DFT results

Ac4C2Br5 in Immm
functional: r2SCAN+rVV10
E_f: -1.61 eV/atom

La2PtSi3 in P6/mmm
functional: r²SCAN
net spin moment: 0.00 Bohr magnetons per atom

TiSiC2 in P3m1, ε = +2% along [0001], all other strain components zero
functional: LDA
calculated bandgap energy: 1.00 eV

NO2Br in Pmmn
functional: r2SCAN+D4
calculated density: 2.60 g/cm3
decomposition energy (negative if stable): 79 meV/atom

Li4Pd7Ge6 in Im-3m
functional: a learned potential, quasi-harmonic to first order, on a structure that the potential relaxed and DFT didn't
direction-averaged linear CTE at 300 K (MLIP): 12.1 10⁻⁶/K
linear thermal expansivity α averaged over 300–1000 K with a machine-learned force field: 12.9 10⁻⁶/K
thermodynamic Grüneisen parameter at 300 K computed with a machine-learned interatomic potential: 1.59
MLIP-predicted isochoric thermal pressure coefficient at 300 K: 4.00 MPa/K
a-axis CTE at 300 K (MLIP): 12.1 10⁻⁶/K
coefficient of thermal expansion in the b direction at 300 K calculated with a machine learning interatomic potential: 12.1 10⁻⁶/K

In4TeSeS2 in Cm, 2D sheet, 2-layer-thick film
functional: PBE+D3(BJ)
cleavage energy E_cl: 0.29 J m⁻²

Cs2NiCl6 in Fm-3m
functional: GGA-PBE
calculated lowest direct bandgap: 0.83 eV

β-Ag2Te in P21/c
functional: GGA-PBEsol
E_f: -0.04 eV/atom
experiment: formation enthalpy -36 kJ/mol (298.15 K)

Li in Fm-3m
functional: GGA-PBE
bulk modulus B: 14 GPa
experiment: Li (Im-3m): bulk modulus 11.1 GPa (polycrystal, 295 K, ultrasonic pulse-echo)

ZnNiO2 in P4/mmm
functional: HSE06
calculated bandgap energy: 3.23 eV

NaCl-type KBr, at 3 gigapascals
functional: GGA-PBEsol
remark: doubtful
average linear CTE at 300 K: 19.95 10⁻⁶/K
Gruneisen gamma at 300 K: 1.339
experiment: KBr (Fm-3m) at ambient pressure: Grüneisen parameter 1.49 (high-temperature limit, thermal expansion data); KBr (cubic, Fm-3m) at ambient pressure: linear thermal expansion coefficient 42 10⁻⁶/K (single crystal, temperature range uncertain)

Al3AsSb2 in P3m1
functional: WC
electron band mass: 0.09 mₑ

Rb2AgPdI5 in P4/mmm
functional: r2SCAN+rVV10
electron density-of-states effective mass: 0.22 mₑ
m*_e along the lightest axis: 0.22 mₑ
effective electron mass m_n* in the direction of largest mass: 0.24 mₑ
vertical energy gap from the conduction band edge to the next band up: 4.30 eV
hole DOS mass: 0.66 mₑ
smallest principal effective mass of holes: 0.26 mₑ

cubic BP, +1.12% shear, axes [110] and [001]
functional: GGA-PBEsol
calculated bandgap energy: 1.06 eV
experiment: unstrained BP (F-43m): band gap 2.1 eV (indirect)

Hf3ZrSn2C2 in P3m1
functional: r²SCAN
E_f: -0.85 eV/atom

CsInSe2 in I4/mcm
functional: GGA-PBEsol
atomic volume: 32.4 Å3/atom

VCl3 in P-1
functional: r2SCAN+U
atomic volume: 24.7 Å3/atom
experiment: VCl3 (R-3): volume 22.62 Å³/atom (diffraction)

RbAg3Cl4 in Pm-3m
functional: GGA-PBEsol
electron band mass: 0.28 mₑ

Na2FeSe2 in Ibam
functional: r²SCAN
atomic volume: 23.0 Å3/atom

KSr2ScSe4 in Cmmm, gap: HSE06
functional: the Bethe-Salpeter equation (on r2SCAN's bands, from HSE06's gap)
optical gap (first bright exciton, based on the HSE06 fundamental gap): 2.33 eV

hexagonal GaN
functional: GGA-PBEsol
c33: 383.3 GPa
c44: 92.11 GPa
Poisson's ratio from the Hill-averaged bulk and shear moduli: 0.259
Vickers hardness H_V from an empirical formula: 16.34 GPa
longitudinal wave velocity of the polycrystalline aggregate: 7.374 km/s
isotropic aggregate V_S: 4.205 km/s
experiment: C33 398 GPa (wurtzite, single crystal, bulk), C44 105 GPa (wurtzite, single crystal, bulk), Poisson's ratio 0.23 (wurtzite), Vickers hardness 12 GPa (295 K), longitudinal speed of sound 7.8 km/s (from the single-crystal elastic constants), transverse speed of sound 4.444 km/s (single crystal, average of measured single-crystal elastic constants)

Mn2Fe6O11 in C2/m
functional: r2SCAN+rVV10
largest local moment: 3.76 μB
μ_0M: 0.00 T
energy of the lowest non-ferromagnetic order relative to the ferromagnetic state: -238 meV per magnetic atom

MgS in Fm-3m, using the MgSe cell parameters
functional: PET-OMAD-S (machine-learned potential)
bulk modulus B: 42 GPa
experiment: MgS (Fm-3m): bulk modulus 78.9 GPa (powder, high-pressure equation of state)

LiInS2 in Pmc21
functional: PET-OMAD, quasi-harmonic to first order (on a structure that the potential relaxed and DFT didn't)
direction-averaged linear CTE at 300 K (MLIP): 9.2 10⁻⁶/K
thermodynamic Grüneisen parameter at 300 K computed with a machine-learned interatomic potential: 0.63
a-axis CTE at 300 K (MLIP): 2.0 10⁻⁶/K
coefficient of thermal expansion in the b direction at 300 K calculated with a machine learning interatomic potential: 19.1 10⁻⁶/K
thermal expansion coefficient along the c axis at 300 K from a machine-learned potential: 6.6 10⁻⁶/K
experiment: LiInS2 (orthorhombic wurtzite-type (beta-NaFeO2 type), Pna21): linear thermal expansion coefficient 9 10⁻⁶/K (single crystal, along a, 293 K, absolute interferometric dilatometry), linear thermal expansion coefficient 16.4 10⁻⁶/K (single crystal, along b, 293 K, absolute interferometric dilatometry), linear thermal expansion coefficient 6.8 10⁻⁶/K (single crystal, along c, 293 K, absolute interferometric dilatometry)